| Element | First electron affinity (kJ/mol) |
|---|---|
| Nb | 89 |
| Ag | 126 |